## LiTiPO5 (Pnma, Z = 4, diffraction)
Measured results
volume of the conventional unit cell: 341 Å³

## TiCl2 (CdI2 type, P-3m1, Z = 1)
Measured results
volume of the conventional unit cell: 64 Å³

## B2O3 (P3121, Z = 3)
Measured results
volume of the conventional unit cell: 136 Å³

## DyPdBi (half-Heusler, MgAgAs-type (C1b), F-43m, Z = 4, powder X-ray diffraction)
Measured results
volume of the conventional unit cell: 291 Å³